- Ag2SbS3 (Imm2, orthorhombic): r²SCAN+rVV10 bulk resistivity times mean free path along the axis where the product is largest 203 ×10⁻¹⁶ Ω m²
- Y2Co3Al (P63/mmc, hexagonal): r2SCAN reflectance dip wavelength 480 nm, reflectance at the dip 53 %
- Bi2Te3 (R3m, rhombohedral), temperature: 300 K: r²SCAN+rVV10 50% thermal conductivity accumulation frequency 21 cm⁻¹, 90% thermal conductivity accumulation frequency 79 cm⁻¹
- K2NiF4-type Ba2SnO4: r2SCAN cell volume per atom 16.5 Å3/atom; vs experiment: volume = 16.17 Å³/atom (diffraction)
- Sr2La2CuMnO8 (C2/m, monoclinic): r²SCAN+U ratio of bulk to shear moduli (K/G) 1.86, longitudinal elastic wave velocity (vl) 6.26 km s⁻¹, speed of sound (transverse waves) 3.51 km s⁻¹, mean acoustic wave velocity 3.90 km s⁻¹, Debye characteristic temperature 491 K, minimal lattice thermal conductivity (k_min) 1.3 W/mK
- SrSO4 (P21/c, monoclinic): r²SCAN shifted to the HSE06 gap n (E ∥ b, λ = 589 nm) 1.63, refractive index at 589 nm normal to the ab plane 1.64, real part of the refractive index for E ∥ a at 589 nm 1.66; vs experiment: SrSO4 (phase not stated): refractive index = 1.622 (orthorhombic)
- FeGeMoO6 (P42nm, tetragonal): r²SCAN+U E above hull 13 meV atom⁻¹, mass density 5.74 g cm⁻³
- HfTiMn2 (P4/mmm, tetragonal): r2SCAN unscreened Drude plasma frequency ħω_p 5.89 eV, minimum unscreened plasma energy over polarizations 5.83 eV, first (lowest) plasmon energy 17.10 eV, solar absorptance at zero transmittance 42 %, T_vis of a 10 nm film 40 %, bandwidth of hyperbolic dispersion 0.00 eV
- Sc4FeGa(010) (C2/c, monoclinic), d_slab = 11.5 Å: r2SCAN work function Φ 3.34 eV
- Bi2MnF11 (C2/c, monoclinic): r²SCAN+U Bi 6s PDOS at EF (states/eV/Bi atom) 0.25, Bi 6p PDOS at EF (states/eV/Bi atom) 0.023, Mn 3d PDOS at EF (states/eV/Mn atom) 0.042, F 2p PDOS at EF (states/eV/F atom) 0.090
- Ni3Fe2Ti(PO4)6 (R3, rhombohedral): r²SCAN+U formation energy -2.11 eV atom⁻¹
- ScTiNi4 (F-43m, cubic): r2SCAN ε″ (interband, 3 eV) 13, ε″ (interband, 5 eV) 7.1
- V12AuGa3 (Pmmm): r2SCAN ħω_p 1.69 eV, square root of the mean-square Fermi velocity 1.27 ×10⁵ m/s, λ × ρ0 24.2 ×10⁻¹⁶ Ω m², lowest plasma frequency ωp 1.66 eV, Drude plasma energy (maximum over directions) 1.73 eV, resistivity × MFP along the best axis 23.0 ×10⁻¹⁶ Ω m²
- Mg5Sn2Ge2 (Cmce): r2SCAN Sn 5s PDOS at EF (states/eV/Sn atom) 0.051, Sn 5p PDOS at EF (states/eV/Sn atom) 0.40, Ge 4s PDOS at EF (states/eV/Ge atom) 0.007, Ge 4p PDOS at EF (states/eV/Ge atom) 0.16
- Cs4BeP2(11-20) (R-3m, rhombohedral), d_slab = 14.9 Å: HLE17 CBM depth below vacuum 1.71 eV
- Sc3NiSi3 (C2/m): r2SCAN ⟨ε2^inter⟩ (λ = 800–2500 nm) 31.7, average 700–1350 nm optical absorption per particle volume for a small spherical nanoparticle in water 7.1 μm² per μm³, average 400–700 nm optical absorption per particle volume for a small spherical nanoparticle in water 14.6 μm² per μm³
- 4H-SiC (P63mc, hexagonal), Sr_C defect, site at 0 0 0.19, multiplicity 2, Wyckoff letter a: HSE06 (remark: further charges may be stable) zero-phonon line for electron capture in charge state +3 1.60 eV, dFC (electron capture, initial charge state +3) 0.24 eV, mean phonon energy ħω for electron capture at q = +3 75 meV, S (Huang–Rhys, lower bound) for e⁻ capture at q = +3 3.3, classical barrier for electron capture by multiphonon emission at a center of charge +3 1.88 eV, Eem (radiative e⁻ capture, initial charge +3) 1.35 eV
- Sr4LaMn5O13 (P2/m, monoclinic): r²SCAN+U average Bader volume of Sr 15.4 Å^3, average Bader volume of La 18.0 Å^3, average Bader volume of Mn 8.9 Å^3, average Bader volume of O 12.5 Å^3
- TaNiCo4 (F-43m, cubic): r2SCAN (remark: doubtful; without LO-TO splitting) highest Γ-point phonon frequency 394 cm⁻¹
- ZnTe(100)/MnTe(10-10), fit 2: r²SCAN+rVV10 with HSE06 band edges valence band step from MnTe to ZnTe -0.779 eV, conduction band step from MnTe to ZnTe 0.190 eV
- Ba2YNpS6 (P21/c, monoclinic): r²SCAN+rVV10 shifted to the HSE06 gap theoretical absorption threshold measured from the band-gap energy 0.07 eV, direct absorption onset at α = 10 μm⁻¹ 2.30 eV, direct-transition absorption coefficient α(589 nm) 1.8 per μm, limiting efficiency of a 0.5-micrometre-thick solar cell based on the direct absorption spectrum 24.9 %
- ZrTi2Co (Pnma, orthorhombic): r2SCAN formation energy -0.11 eV atom⁻¹
- Na2Si3O7·H2O (P21/c, monoclinic): r2SCAN elastic modulus c11 95.4 GPa, elastic modulus c12 30.2 GPa, elastic modulus c13 21.3 GPa, elastic modulus c22 74.4 GPa, elastic modulus c23 25.1 GPa, elastic modulus c33 65.2 GPa
- Sr2BeN2 (I4/mmm): HSE06 formation energy -0.81 eV atom⁻¹